Computed values

According to r2SCAN+rVV10 and HSE06, Mg3MnSe4 (magnesium manganese selenide) in Pmn2_1 has a highest polar longitudinal optical phonon frequency of 337 cm^-1.

At the r2SCAN+rVV10 with HSE06 band edges level, cubic LaMg2(111) on a tetragonal ZnCN2(110) substrate (remark: this method failed a lab check: a barrier's change between two metals on one substrate) shows a ΦBn of 1.77 eV and a ΦBp of 3.15 eV.

At the DFT (r2SCAN) level, intermetallic V2WMo2 in C2/m shows a shear elastic modulus of 95.1 GPa, an E-modulus of 253 GPa, a lateral contraction ratio ν of 0.33, a mass per unit volume of 10.8 g/cm³, a bulk modulus of elasticity of 251 GPa and a universal anisotropic index of 0.51.

At the DFT (r2SCAN) level, Sc6GaS5 in C2/m shows an elastic constant C44 of 79.2 GPa, an elastic constant C55 of 79.2 GPa, an elastic constant C66 of 63.1 GPa, an elastic constant C15 of -21.2 GPa, an elastic constant C25 of 21.6 GPa and an elastic constant C35 of 0.6 GPa.

According to DFT (r2SCAN), HfPd5Cu2 in I4/mmm has an elastic constant C11 of 268 GPa, an elastic constant C12 of 121 GPa, an elastic constant C13 of 164 GPa, an elastic constant C33 of 214 GPa, an elastic constant C44 of 105 GPa and an elastic constant C66 of 74.1 GPa.

According to DFT (r2SCAN), BaNb4O6 in P4/mmm (at 300 K) (remark: metallic, and in good metals electrons carry most of the heat; the lattice part leaves out scattering by electrons, so may be too high) has an electronic thermal conductivity κe at 300 K estimated using the Wiedemann-Franz law of 29 W m-1 K-1, an a-axis phonon thermal conductivity κph of 14 W m-1 K-1, a lattice thermal conductivity along the b axis of 14 W m-1 K-1 and a lattice thermal conductivity along the c axis of 6.8 W m-1 K-1.

At the DFT (LDA) level, Tl6SI4 in P4/mnc shows an a of 8.828 angstrom and a length of lattice vector c of 9.366 angstrom. In the lab, it shows a = 9.176, c = 9.588 Å (293 K, diffraction).

According to DFT (r2SCAN), Al4PAs2Sb in I-42m has a V/N of 23.7 Å³ per atom.

At the DFT (PBEsol) level, intermetallic EuMgAl3 in I-4m2 (remark: without LO-TO splitting) shows an ω_max(Γ) of 389 cm^-1.

At the SevenNet-0+D3(BJ) (machine-learned potential) level, HfSnS4 (hafnium tin sulfide) in P2_1/m shows a lowest optical phonon frequency at Γ (imaginary shown as negative) of 46.48 cm^-1.

At the r2SCAN+U level, BaMnO3 in P63cm (at 300 K) shows a cutoff frequency for 50% of the phonon heat transport in 100 nm grains of 230 cm^-1 and a cutoff frequency for 90% of the phonon heat transport in 100 nm grains of 427 cm^-1.

According to DFT (r2SCAN), intermetallic BaMg5Zn2 in Immm has a shortest Mg–Zn bond length of 2.74 angstrom and a shortest Ba–Zn bond length of 3.52 angstrom.

According to r2SCAN+rVV10, intermetallic CsKSn2Bi2 in P3m1 has a conduction-band effective mass parallel to the ab plane of 0.24 mₑ and an electron effective mass along the c axis of 0.16 mₑ.

At the DFT (r2SCAN) level, CsAu2F7 (cesium gold fluoride) in C2/c shows a hole effective mass along the b axis of 3.9 mₑ, a hole mass 17° off the c-axis of 6.5 mₑ and a valence-band hole effective mass at an angle of 17° to the reciprocal axis a* of 20 mₑ.

According to hybrid DFT (HSE06), a nitrogen–sodium defect pair (NO–NaMg) in magnesium oxide (MgO) (remark: N_O–Na_Mg(+4) may not be converged; N_O(+4) may not be converged) has a pair binding energy (positive = bound) for EF at the VBM of 2.25 eV.

According to DFT (r2SCAN), BiRhS2 (bismuth rhodium sulfide) in R-3m has an E_form of -0.47 eV per atom.